Computed values

| Compound | Symmetry | System | Method | Remark | Computed band gap [eV] | experimental value |
|---|---|---|---|---|---|---|
| BaY2Se4 | Pnma | - | HSE06 | - | 2.2 | - |
| lithium oxide | No. 225 | - | PBEsol | - | 4.9 | optical gap 6.6 eV (optical absorption) |
| LiAlSiO4 | No. 20 | start: r²SCAN | GW (G0W0 from r2SCAN) | - | 8.8 | - |
| tin dioxide | No. 122 | - | RPBE | - | 2.2 | SnO2 (phase not stated): band gap 3.6 eV (macroscopic bulk) |
| Na2Li4CdCl8 | No. 139 | - | HSE06 | - | 5.6 | - |
| cesium sodium yttrium chloride | No. 225 | - | r2SCAN+rVV10 | - | 5.6 | - |
| rock-salt barium telluride | No. 225 | - | PBE0@PBE | - | 2.9 | - |
| Mo3Al3SiGe2 | C2 | - | WC | - | 0.0 | - |
| HfSiC2 | P3m1 | - | PBE0 | - | 2.6 | - |
| NdTmS3 | No. 63 | - | HSE06 | 4f levels left out | 1.4 | - |
| (010) SnGe2Te3 surface | No. 8 | 8.6 Å film | HSE06 | - | 1.1 | - |
| Li5Sn | No. 191 | - | PBE | - | 0.0 | - |
| rock-salt lithium iodide | - | at 1 GPa | LDA | - | 4.3 | LiI (Fm-3m) at ambient pressure: band gap 6.4 eV |
| antifluorite lithium telluride | - | at 1.5 GPa | PBEsol | - | 2.3 | - |
| indium | No. 139 | - | PBEsol+SOC | - | 0.0 | band gap 0 eV (a metal, no gap) |
| Na3HTe | No. 221 | - | HSE06 | - | 3.5 | - |
| cubic perovskite CsHgF3 | - | - | G0W0 with spin-orbit coupling | - | 3.3 | - |
| HfVN2 | No. 160 | - | HSE06 | - | 0.0 | - |
| ThTaN3 | Pnma | - | PBE | - | 0.7 | - |
| Tl3SrInTe3 | Fmm2 | - | HSE06 | - | 0.3 | - |
| Co2AlB2 | No. 65 | no spin | r2SCAN | - | 0.0 | - |
| Cd2Ti4N3 | P-3m1 | - | r2SCAN | - | 0.0 | - |
| KNa2B3O6 | No. 9 | - | r2SCAN | - | 4.8 | - |
| D022 vanadium trialuminide | - | +3% uniaxial strain along [110] | r2SCAN+D3(BJ)-ATM | - | 0.0 | - |